DFT results

## Y₂NiAuGa₄ (Amm2)
r2SCAN results
Ga 4s electron count per atom (filled states): 1.1
centre of gravity of the occupied Ga 4s states with respect to the Fermi energy: -6.89 eV
Ga 4p electron count per atom (filled states): 2.3
centre of gravity of the occupied Ga 4p states with respect to the Fermi energy: -3.22 eV

## W₅SbO₁₈(NO₂) (Cm)
r²SCAN+U results
calculated density: 6.37 g/cm^3

## La₂PoO₂ (I4/mmm)
r2SCAN results
EFG tensor eigenvalue Vzz for La: 10.3 ×10²¹ V/m²
La quadrupolar asymmetry parameter ηQ: 0.00
unsigned quadrupole coupling constant (QCC) of La: 51.1 MHz
highest La NQR frequency: 10.9 MHz
EFG tensor eigenvalue Vzz for Po: 0.92 ×10²¹ V/m²
Po quadrupolar asymmetry parameter ηQ: 0.00

## In₂ZrS₃ (P2₁/m)
r²SCAN+rVV10 shifted to the HSE06 gap results
refractive index at 589 nm at 36° to the c axis: 3.99
RI at 589 nm (vibration direction 26° from a): 3.71
index of refraction along b at a wavelength of 589 nm: 4.25

## Y₂AgAu (Fm3̄m)
r2SCAN results
Y 4d partial density of states at the Fermi level per eV per Y atom: 0.71
Ag 4d partial density of states at the Fermi level per eV per Ag atom: 0.052
Au 5d partial density of states at the Fermi level per eV per Au atom: 0.081

## LaRuSn₃ (I4mm)
r2SCAN results
bare intraband plasma frequency ħω_p: 3.52 eV
lowest of the three principal unscreened plasma energies: 3.02 eV
lowest plasmon frequency: 13.67 eV
opaque-surface solar absorptance α_sol: 46 %
daylight transmission at 10 nm thickness: 23 %
spectral width of the indefinite-permittivity range: 0.00 eV

## Eu₂CuS₃ (Pnma)
r2SCAN results
copper site moment: -0.10 μ_B

## La₃RhGa₃Ge₂ (P6̄2m)
r2SCAN results
electronic DOS at the Fermi energy: 0.41 per eV per atom

## KCu₂VO₄ (I4̄2m)
HSE06 results
calculated band-gap energy: 2.18 eV

## SmCrS₃ (Pnma)
HSE06 results
remark: 4f levels left out
calculated direct band gap: 1.06 eV

## HfTiO4 (Pm), on the lattice of HfZrO4
r2SCAN results
calculated band-gap energy: 2.66 eV
lab value: HfTiO4 (orthorhombic, Pbcn): optical gap = 3.42 eV (film, annealed, indirect allowed transition, XPS Hf:Ti 0.38:0.62, optical absorption)

## MnPt₃ (P4/mmm)
PBEsol results
remark: not the ground state
net spin moment: 0.92 μB per atom
lab value: MnPt3 (Pm-3m): saturation moment per atom = 1.01 μB

## Li₂CdSiS₄ (Pmn2₁), P_Si, in the growth that favours it most
r²SCAN with HSE06 band edges results
formation energy ΔEf with the Fermi level at the center of the bandgap: 0.67 eV

## Cu₅Si₂ (C2/m)
r2SCAN results
V/N: 12.0 Å3/atom

## Cd₂Mn₃O₈ (C2/m), (110)-oriented surface, 10.0 Å film
HSE06 results
remark: not the ground state
largest atomic spin magnetic moment: 2.777 μ_B

## YbSiO₂(OH)₂ (P2₁/c)
r²SCAN+rVV10 results
energy above the convex hull: 136 meV per atom
cohesive energy (E_coh): 5.26 eV atom⁻¹
calculated density: 5.18 g/cm^3
ΔHf (incl. SOC): -2.354 eV atom⁻¹